Calculated properties

Compound  Space group  Functional  Remark  Pugh's ratio B/G  Speed of longitudinal sound waves [km/s]  Transverse wave speed c$_T$ [km/s]  Average sound velocity [km/s]  Debye temp. [K]  κ$_L$,min [W/mK]  measured
yttrium hexaboride (YB$_6$)  Pm$\bar{3}$m  r²SCAN  metallic, and in good metals electrons carry most of the heat  2.08  8.89  4.81  5.37  747  2.3  Debye temperature 706 K (CaB6-type cubic, single crystal, calorimetric, low-temperature specific heat)